Simulation summary

[r²SCAN] LaAg2SnSi (space group I4mm): volume = 22.1 Å³ per atom
[r²SCAN] Cu5ZnAl2 (space group Cmmm), keeping the Ni5ZnAl2 lattice: electron-phonon coupling constant λ = 0.212, electrons' mean free path at 300 K = 26.59 nm
[r²SCAN] HfAgAu2 (space group Fm-3m): reflectance (450 nm) = 41 %, reflectance (550 nm) = 41 %, reflectance (633 nm) = 67 %, reflectance (650 nm) = 71 %
[r²SCAN] Ni2IrPd (space group P4/mmm) (remark: metallic, and in good metals electrons carry most of the heat): bulk over shear modulus = 2.24, longitudinal sound speed = 5.19 km/s, transverse sound speed = 2.75 km/s, mean sound speed = 3.07 km/s, Debye temperature = 392 K, minimum lattice thermal conductivity = 1.1 W/(m K)
[r2SCAN+U shifted to the HSE06 gap] Mg14MnVO16 (space group P4/mmm): refractive index at long wavelengths = 1.76, electronic permittivity = 3.08, refractive index at 589 nm = 1.78, birefringence at long wavelengths = 0.014, birefringence at 589 nm = 0.017, Abbe number = 52
[HSE] Sr2CaAsN (space group Imma): calculated band gap = 1.11 eV
[WC] zinc telluride (space group P6422), (11-20) biaxial strain, ε_∥ = -3.6%, ε_⊥ = 0: mean electron effective mass = 0.08 electron masses [expt.: unstrained ZnTe (F-43m): electron mass = 0.13 m_e]
[r²SCAN] Ag2CuSnS4 (space group I-4): volume = 22.2 Å³ per atom
[r²SCAN] Ag2YBiTe4 (space group P2/m): density = 7.203 g/cm³, mean distance to the nearest neighbour = 3.059 Å, lattice constant a = 7.449 Å, lattice constant b = 4.408 Å, lattice constant c = 7.643 Å, β of the conventional cell = 109.8 °
[r2SCAN+rVV10] NpI2Br (space group C2/m): mean electron effective mass = 9.40 electron masses
[a dielectric-dependent hybrid + spin-orbit coupling] LaAl0.5Sc0.5O3/Sr0.5Ca0.5HfO3 interface (substrate: Sr0.5Ca0.5HfO3(001)) (remark: this method failed a lab check: barrier for electrons): electron barrier from the first layer into the second = -0.146 eV
[GAM] HfPdNiAl (space group P63mc) (remark: doubtful: it includes the strain energy of another functional's geometry): formation energy = -0.45 eV per atom
[PET-OMat-S (machine-learned potential)] Sc2NbZn (space group P4/mmm): volume = 19.7 Å³ per atom
[r2SCAN+rVV10] amorphous Al70Si14Hf9La7 oxynitride with 16% N (remark: a learned potential made the glass; this method failed its lab check; its conductivities tend to be low): Allen-Feldman thermal conductivity (100 K) = 0.430 W/(m K), Allen-Feldman thermal conductivity (150 K) = 0.672 W/(m K), Allen-Feldman thermal conductivity (200 K) = 0.857 W/(m K), Allen-Feldman thermal conductivity (250 K) = 0.994 W/(m K), Allen-Feldman thermal conductivity (400 K) = 1.23 W/(m K), Allen-Feldman thermal conductivity (500 K) = 1.30 W/(m K)
[r2SCAN+U] Cd2MnPuO6 (space group R-3): mean Bader basin volume (Cd) = 15.0 Å³, mean Bader basin volume (Mn) = 6.8 Å³, mean Bader basin volume (Pu) = 15.5 Å³, mean Bader basin volume (O) = 12.3 Å³
[HSE] RbCaVBr6 (space group P312): sizes of the largest moments within atomic spheres (V) = 1.85 μB